DFT results

With r2SCAN, we obtain for ScAlO3 perovskite (space group Pnma) an equilibrium volume at 300 K of 9.40 Å³ per atom, a density ρ at T = 300 K of 4.24 g/cm³, a bulk modulus K$_{0}$ in the static approximation of 226 GPa, a B(0 K) of 219 GPa, a B(300 K) of 217 GPa and an isobaric heat capacity at 300 K of 88.5 J/(mol K). In experiments on it, the volume is 9.30 Å³/atom (diffraction), the density is 4.28 g/cm³ (perovskite) and the bulk modulus is 218 GPa (isothermal equation of state from diffraction to 5.2 GPa).
With r2SCAN, we obtain for Hf$_{3}$AlN (space group Cmcm, No. 63) an equilibrium volume at 300 K of 16.75 Å³ per atom, a density ρ at T = 300 K of 11.43 g/cm³, a bulk modulus K$_{0}$ in the static approximation of 162 GPa, a B(0 K) of 159 GPa, a B(300 K) of 157 GPa and an isobaric heat capacity at 300 K of 112.0 J/(mol K). When Hf3AlN (phase not stated) is measured, the density is 11.2 g/cm³ (ceramic), the bulk modulus is 149 GPa (ceramic) and the heat capacity is 124 J/(mol K) (ceramic, 298 K).
Calculations on M-yttrium orthotantalate (YTaO4) with r2SCAN yield an equilibrium volume at 300 K of 12.39 Å³ per atom, a density ρ at T = 300 K of 7.46 g/cm³, a bulk modulus K$_{0}$ in the static approximation of 161 GPa, a B(0 K) of 157 GPa, a B(300 K) of 153 GPa and an isobaric heat capacity at 300 K of 115.2 J/(mol K). In the lab, YTaO4 (P2/c) shows a volume of 12.21 Å³/atom (diffraction). In the lab, YTaO4 (phase not stated) shows a density of 7.5 g/cm³ (Nb-activated phosphor).
With r2SCAN, we obtain for Ruddlesden-Popper distrontium titanate (Sr2TiO4) an equilibrium volume at 300 K of 13.78 Å³ per atom, a density ρ at T = 300 K of 4.94 g/cm³, a bulk modulus K$_{0}$ in the static approximation of 139 GPa, a B(0 K) of 135 GPa, a B(300 K) of 131 GPa and an isobaric heat capacity at 300 K of 146.3 J/(mol K). Measurements on Sr2TiO4 (I4/mmm) find a volume of 13.58 Å³/atom (diffraction), a density of 4.7 g/cm³ and a heat capacity of 34.34 cal/(mol K) (298 K).
Calculations on strontium sulfoapatite (Sr$_{10}$(PO$_{4}$)$_{6}$S) with r2SCAN yield an equilibrium volume at 300 K of 14.93 Å³ per atom, a density ρ at T = 300 K of 4.01 g/cm³, a bulk modulus K$_{0}$ in the static approximation of 78 GPa, a B(0 K) of 75 GPa, a B(300 K) of 73 GPa and an isobaric heat capacity at 300 K of 746 J/(mol K). As measured, it has a volume of 14.65 Å³/atom (diffraction).
With r²SCAN+rVV10, we obtain for BeGeSb2 (space group I-42d) an equilibrium volume at 300 K of 25.30 Å³ per atom, a density ρ at T = 300 K of 5.33 g/cm³, a bulk modulus K$_{0}$ in the static approximation of 60 GPa, a B(0 K) of 59 GPa, a B(300 K) of 58 GPa and an isobaric heat capacity at 300 K of 88.4 J/(mol K).
With r2SCAN, we obtain for FeB-type zirconium monosilicide (ZrSi) an equilibrium volume at 300 K of 17.82 Å³ per atom, a density ρ at T = 300 K of 5.56 g/cm³, a bulk modulus K$_{0}$ in the static approximation of 148 GPa, a B(0 K) of 146 GPa, a B(300 K) of 144 GPa and an isobaric heat capacity at 300 K of 44.6 J/(mol K). When it is measured, the volume is 17.41 Å³/atom (diffraction) and the density is 5.56 g/cm³ (B27 orthorhombic).
With r2SCAN, we obtain for ordered Ga$_{0.5}$Al$_{0.5}$N (space group P3m1, No. 156) an equilibrium volume at 300 K of 10.99 Å³ per atom, a density ρ at T = 300 K of 4.71 g/cm³, a bulk modulus K$_{0}$ in the static approximation of 204 GPa, a B(0 K) of 199 GPa, a B(300 K) of 199 GPa and an isobaric heat capacity at 300 K of 32.8 J/(mol K).
Calculations on AlB2-type hafnium diboride (HfB2) (space group P6/mmm, No. 191) with r2SCAN yield an equilibrium volume at 300 K of 9.98 Å³ per atom, a density ρ at T = 300 K of 11.10 g/cm³, a bulk modulus K$_{0}$ in the static approximation of 255 GPa, a B(0 K) of 249 GPa, a B(300 K) of 247 GPa and an isobaric heat capacity at 300 K of 48.9 J/(mol K). Experimentally, it has a volume of 9.90 Å³/atom (diffraction), a density of 11.2 g/cm³ (hexagonal, theoretical density), a bulk modulus of 210 GPa (298 K, derived from measured Young's and shear moduli; common value for TiB2, ZrB2 and HfB2) and a heat capacity of 49.44 J/(mol K) (295.76 K, zone-refined sample).
With r2SCAN, we obtain for pyrite-type NiS2 (space group Pa-3) an equilibrium volume at 300 K of 15.59 Å³ per atom, a density ρ at T = 300 K of 4.36 g/cm³, a bulk modulus K$_{0}$ in the static approximation of 94 GPa, a B(0 K) of 92 GPa, a B(300 K) of 89 GPa and an isobaric heat capacity at 300 K of 66.6 J/(mol K). As measured, it has a volume of 15.32 Å³/atom (295 K, diffraction), a density of 4.47 g/cm³ (vaesite, from X-ray cell), a bulk modulus of 109 GPa (vaesite, linear P-V fit to 4 GPa, static compression) and a heat capacity of 70.6 J/(mol K) (298 K).
Calculations on Gd3Ga5O12 (space group Ia-3d) with r2SCAN yield an equilibrium volume at 300 K of 11.97 Å³ per atom, a density ρ at T = 300 K of 7.02 g/cm³, a bulk modulus K$_{0}$ in the static approximation of 174 GPa, a B(0 K) of 169 GPa, a B(300 K) of 167 GPa and an isobaric heat capacity at 300 K of 390 J/(mol K). In the lab, it shows a volume of 11.87 Å³/atom (diffraction), a density of 7.09 g/cm³ (garnet, 293 K), a bulk modulus of 168 GPa (garnet, single crystal, from measured elastic constants, Brillouin scattering) and a heat capacity of 384 J/(mol K) (garnet, single crystal).
With r²SCAN+U, we obtain for Mg$_{2}$Mn(PO$_{4}$)$_{2}$ (space group P2$_{1}$/c, No. 14) an equilibrium volume at 300 K of 12.83 Å³ per atom, a density ρ at T = 300 K of 2.92 g/cm³, a bulk modulus K$_{0}$ in the static approximation of 72 GPa, a B(0 K) of 69 GPa, a B(300 K) of 68 GPa and an isobaric heat capacity at 300 K of 216 J/(mol K). Experimentally, it has a volume of 12.46 Å³/atom (diffraction).
With r2SCAN, we obtain for HfNi$_{2}$Si$_{2}$ (space group I4/mmm, No. 139) an equilibrium volume at 300 K of 13.49 Å³ per atom, a density ρ at T = 300 K of 8.67 g/cm³, a bulk modulus K$_{0}$ in the static approximation of 189 GPa, a B(0 K) of 185 GPa, a B(300 K) of 182 GPa and an isobaric heat capacity at 300 K of 112.0 J/(mol K).
With r2SCAN, we obtain for schafarzikite-type zinc antimonite (ZnSb2O4) an equilibrium volume at 300 K of 15.75 Å³ per atom, a density ρ at T = 300 K of 5.62 g/cm³, a bulk modulus K$_{0}$ in the static approximation of 53 GPa, a B(0 K) of 51 GPa, a B(300 K) of 49 GPa and an isobaric heat capacity at 300 K of 142.1 J/(mol K). When it is measured, the volume is 15.28 Å³/atom (diffraction).
With r2SCAN, we obtain for Be2SnGeAs4 (space group I-4) an equilibrium volume at 300 K of 21.21 Å³ per atom, a density ρ at T = 300 K of 4.98 g/cm³, a bulk modulus K$_{0}$ in the static approximation of 72 GPa, a B(0 K) of 70 GPa, a B(300 K) of 70 GPa and an isobaric heat capacity at 300 K of 173.6 J/(mol K).
Calculations on Ba$_{3}$Sc$_{4}$O$_{9}$ (space group R-3, No. 148) with r2SCAN yield an equilibrium volume at 300 K of 14.59 Å³ per atom, a density ρ at T = 300 K of 5.23 g/cm³, a bulk modulus K$_{0}$ in the static approximation of 132 GPa, a B(0 K) of 128 GPa, a B(300 K) of 126 GPa and an isobaric heat capacity at 300 K of 334 J/(mol K).
Calculations on ordered Mg$_{0.75}$Cd$_{0.25}$O (space group Pmn2$_{1}$, No. 31) with r2SCAN yield an equilibrium volume at 300 K of 12.93 Å³ per atom, a density ρ at T = 300 K of 4.00 g/cm³, a bulk modulus K$_{0}$ in the static approximation of 120 GPa, a B(0 K) of 116 GPa, a B(300 K) of 116 GPa and an isobaric heat capacity at 300 K of 38.2 J/(mol K).
Calculations on tetragonal copper cadmium germanium selenide (Cu2CdGeSe4) with r2SCAN yield an equilibrium volume at 300 K of 23.31 Å³ per atom, a density ρ at T = 300 K of 5.59 g/cm³, a bulk modulus K$_{0}$ in the static approximation of 64 GPa, a B(0 K) of 63 GPa, a B(300 K) of 61 GPa and an isobaric heat capacity at 300 K of 192.0 J/(mol K). In the lab, Cu2CdGeSe4 (I-42m) shows a density of 5.707 g/cm³ (stannite, 300 K, X-ray).
Calculations on Ba$_{4}$Mn$_{3}$O$_{10}$ (space group Cmce, No. 64) with r²SCAN+U yield an equilibrium volume at 300 K of 14.24 Å³ per atom, a density ρ at T = 300 K of 5.99 g/cm³, a bulk modulus K$_{0}$ in the static approximation of 110 GPa, a B(0 K) of 107 GPa, a B(300 K) of 104 GPa and an isobaric heat capacity at 300 K of 345 J/(mol K).
With r²SCAN+U, we obtain for Mn3O4 (space group I41/amd) an equilibrium volume at 300 K of 11.43 Å³ per atom, a density ρ at T = 300 K of 4.75 g/cm³, a bulk modulus K$_{0}$ in the static approximation of 140 GPa, a B(0 K) of 136 GPa, a B(300 K) of 133 GPa and an isobaric heat capacity at 300 K of 136.5 J/(mol K). In experiments on Mn3O4 (I41/amd), the volume is 11.22 Å³/atom (diffraction), the density is 4.8 g/cm³ (hausmannite), the bulk modulus is 134 GPa (tetragonal spinel, powder, high-pressure XRD) and the heat capacity is 139.42 J/(mol K) (hausmannite, 298 K).
Calculations on SrY2O4 (space group Pnma) with r2SCAN yield an equilibrium volume at 300 K of 14.80 Å³ per atom, a density ρ at T = 300 K of 5.28 g/cm³, a bulk modulus K$_{0}$ in the static approximation of 118 GPa, a B(0 K) of 116 GPa, a B(300 K) of 115 GPa and an isobaric heat capacity at 300 K of 148.4 J/(mol K). In experiments on it, the volume is 14.58 Å³/atom (diffraction) and the density is 5.28 g/cm³ (ceramic, 298 K, bulk density of sintered sample, 98.8% dense).
With r2SCAN, we obtain for Fe$_{2}$Al$_{9}$ (space group P2$_{1}$/c, No. 14) an equilibrium volume at 300 K of 15.26 Å³ per atom, a density ρ at T = 300 K of 3.51 g/cm³, a bulk modulus K$_{0}$ in the static approximation of 100 GPa, a B(0 K) of 96 GPa, a B(300 K) of 91 GPa and an isobaric heat capacity at 300 K of 252 J/(mol K).
Calculations on CuFeCr4S8 (space group F-43m) with r2SCAN yield an equilibrium volume at 300 K of 17.53 Å³ per atom, a density ρ at T = 300 K of 3.95 g/cm³, a bulk modulus K$_{0}$ in the static approximation of 95 GPa, a B(0 K) of 93 GPa, a B(300 K) of 92 GPa and an isobaric heat capacity at 300 K of 312 J/(mol K). Measurements on CuFeCr4S8 (F-43m) find a volume of 17.36 Å³/atom (diffraction).
With r2SCAN, we obtain for yttrium ruthenate pyrochlore (Y2Ru2O7) an equilibrium volume at 300 K of 12.00 Å³ per atom, a density ρ at T = 300 K of 6.19 g/cm³, a bulk modulus K$_{0}$ in the static approximation of 208 GPa, a B(0 K) of 203 GPa, a B(300 K) of 200 GPa and an isobaric heat capacity at 300 K of 217 J/(mol K).